DFT results

| formula | symmetry | experimental value | functional | result |
|---|---|---|---|---|
| FeSi-type ReSi | - | Sommerfeld coefficient = 4.28 mJ/(mol K²) (FeSi type), density = 13.04 g/cm³ (X-ray), formation enthalpy = -42.6 kJ/mol (298 K) | r²SCAN | energy above hull 52 meV/atom; cohesive energy 6.40 eV/atom; states at Fermi level 0.62 per eV per atom; unenhanced Sommerfeld coefficient 2.90 mJ/(mol K²); density 13.13 g/cm³; formation energy with spin-orbit coupling -0.254 eV/atom |
| La2PdPt3Si4 | P-4m2, #115 | - | r²SCAN | energy above hull 0.0 meV/atom; cohesive energy 5.92 eV/atom; states at Fermi level 0.49 per eV per atom; unenhanced Sommerfeld coefficient 11.5 mJ/(mol K²); density 9.82 g/cm³; formation energy with spin-orbit coupling -1.149 eV/atom |
| C16H12FeN6S4 | P21/c, #14 | - | r²SCAN+rVV10 | energy above hull 243 meV/atom; cohesive energy 5.03 eV/atom; states at Fermi level 0.13 per eV per atom; unenhanced Sommerfeld coefficient 12.5 mJ/(mol K²); density 1.67 g/cm³ |
| TaV5Mo6 | Immm | - | r²SCAN | energy above hull 28 meV/atom; cohesive energy 5.54 eV/atom; states at Fermi level 0.64 per eV per atom; unenhanced Sommerfeld coefficient 18.1 mJ/(mol K²); density 9.51 g/cm³; formation energy with spin-orbit coupling -0.121 eV/atom |
| Sr5Pd2Zn5 | C2/m, #12 | - | r²SCAN | energy above hull 39 meV/atom; cohesive energy 2.40 eV/atom; states at Fermi level 0.56 per eV per atom; unenhanced Sommerfeld coefficient 15.8 mJ/(mol K²); density 4.92 g/cm³ |
| NiBi3 | Pnma | Sommerfeld coefficient = 11.08 mJ/(mol K²) (from the low-temperature heat capacity, on a polycrystal), density = 10.9 g/cm³ (single crystal, X-ray density, X-ray diffraction), formation enthalpy = -8.001 kJ/mol (298.15 K, solution calorimetry in liquid Bi) | r²SCAN+rVV10 | energy above hull 13 meV/atom; cohesive energy 3.13 eV/atom; states at Fermi level 0.46 per eV per atom; unenhanced Sommerfeld coefficient 4.32 mJ/(mol K²); density 10.9 g/cm³; formation energy with spin-orbit coupling 0.039 eV/atom |
| NiTh5Se4 | I4/m | - | r²SCAN+rVV10 | energy above hull 0.0 meV/atom; cohesive energy 6.24 eV/atom; states at Fermi level 0.65 per eV per atom; unenhanced Sommerfeld coefficient 15.2 mJ/(mol K²); density 9.83 g/cm³; formation energy with spin-orbit coupling -1.491 eV/atom |
| CaAgGa3 | I4mm, #107 | - | r²SCAN | energy above hull 26 meV/atom; cohesive energy 3.07 eV/atom; states at Fermi level 0.35 per eV per atom; unenhanced Sommerfeld coefficient 4.10 mJ/(mol K²); density 5.95 g/cm³ |